Calculated properties

Zn2HfTiN4 [Pmn21]
functional: HSE06
volume: 12.7 A^3/atom

Hf2PtAg3 [P4mm]
functional: r²SCAN
volume: 18.1 A^3/atom

NaYbS2 [R-3m]
functional: r2SCAN+rVV10
volume: 21.6 A^3/atom
observed: volume = 21.68 Å³/atom (293 K, diffraction)

Zn2Hg3SeTe4 [Immm]
functional: PET-OMat-S (machine-learned potential)
volume: 26.2 A^3/atom

Y4NiAl3 [P4/mmm]
functional: r²SCAN
volume: 22.4 A^3/atom

β-tungsten monoboride [Cmcm]
functional: PBEsol
volume: 10.3 A^3/atom
observed: WB (I41/amd): volume = 10.27 Å³/atom (diffraction)

Y8CoPd7Sb8 [F-43m]
functional: r2SCAN+rVV10
volume: 23.1 A^3/atom

CuAu6In2 [C2/m]
functional: r²SCAN
volume: 17.8 A^3/atom

Au(AsF6)2 [P-1]
functional: r2SCAN+rVV10
volume: 13.0 A^3/atom

KTlBa2Br6 [R3]
functional: PBEsol
volume: 41.3 A^3/atom

Cs2AgP [Cmcm]
functional: r2SCAN+rVV10
volume: 33.8 A^3/atom

Cu4Si3 [R-3m]
functional: r²SCAN
volume: 13.9 A^3/atom